fluorite CdF2 (Fm-3m, no. 225) | PBEsol | calculated minimum direct band gap: 3.384 eV [expt.: smallest direct gap 8.7 eV]
K2AgBi (Cmcm) | RPBE (remark: doubtful: it includes the strain energy of another functional's geometry) | ΔH_f: -0.35 eV atom⁻¹
InP, -0.5% uniaxial strain parallel to [111] | HSE06 | calculated minimum direct band gap: 1.311 eV [expt.: unstrained InP (F-43m): band gap 1.34 eV (298 K)]
CsSc4Ru2Te (Cmcm, no. 63) | PBE | ΔH_f: -0.68 eV atom⁻¹
δ-UO3 | r2SCAN+rVV10 | ΔH_f: -3.20 eV atom⁻¹ [expt.: formation enthalpy -290 kcal/mol (δ, 298 K, solution calorimetry)]
CsPbF3 (R3c) | r2SCAN | ΔH_f: -2.71 eV atom⁻¹
α-AlF3 (R-3c) | PBE0@PBE | calculated minimum direct band gap: 11.06 eV [expt.: band gap 11.0 eV (approximate value)]
CuC4N3 (P2_1, no. 4) | r2SCAN | high-frequency dielectric constant: 3.93
YTlS2 (R-3m, no. 166) | PBEsol | c33: 90.38 GPa | c44: 31.15 GPa | Poisson's ratio (Voigt–Reuss–Hill average): 0.260 | aggregate compressional wave velocity V_P: 3.913 km s⁻¹ | isotropic aggregate V_S: 2.228 km s⁻¹ | Debye characteristic temperature from elastic data: 252.0 K
Tl2SrSiS4 (Ama2) | PBE | calculated band gap: 1.67 eV
ordered Sb2Se1.5Te1.5 (C2/m, no. 12) | revPBE+D3 (remark: doubtful: the gap is so narrow that the bands may be crossed or inverted) | calculated band gap: 0.02 eV [expt.: Sb2Se1.5Te1.5 (alloy): optical gap 0.09 eV (optical properties)]
InAlO3 (R3m, no. 160) | PBEsol | calculated band gap: 0.00 eV
BiSbSeTe2 (R3m, no. 160), 2D sheet, 3 monolayers | PBE+D3(BJ) | cleavage energy: 0.45 J m⁻²
NaAg2PS4 (I222) | HSE06 | calculated band gap: 1.60 eV
LaCrTeO6 (P312, no. 149) | r2SCAN+U | ΔH_f: -2.41 eV atom⁻¹
HfNi2 (Fd-3m, no. 227), at the lattice parameters of HfW2 | PBEsol | avg. NN distance r_NN: 2.820 Å | mean Ni-site bond distance (CN = 6): 2.667 Å